DFT results

compound & space group & theory & result & observed \\
\hline
Ag1 Na2 O7 P2 & C2/c & r²SCAN & Neel temperature 6.7 K; mean field temperature 32 K; Curie Weiss temperature -33 K & - \\
Cr1 Ir6 Nb1 & P$\bar{6}$m2 & r²SCAN & Neel temperature 319 K; mean field temperature 430 K; magnon bandwidth 251 meV & - \\
Bi2 Ge1 Mn1 S6 & R3 & r²SCAN & Neel temperature 62 K; mean field temperature 122 K; Curie Weiss temperature -257 K; magnon bandwidth 22 meV; fastest magnon speed 16 km/s; slowest magnon speed 5.3 km/s & - \\
Mg1 O3 V1 & Pnma & r2SCAN+U & Neel temperature 102 K; mean field temperature 152 K; Curie Weiss temperature 46 K; magnon bandwidth 128 meV; fastest magnon speed 15 km/s; slowest magnon speed 12 km/s & Mg1 O3 V1 (Cmc21): Néel temperature = 5.2 K (give or take 0.5, by electron spin resonance and susceptibility) \\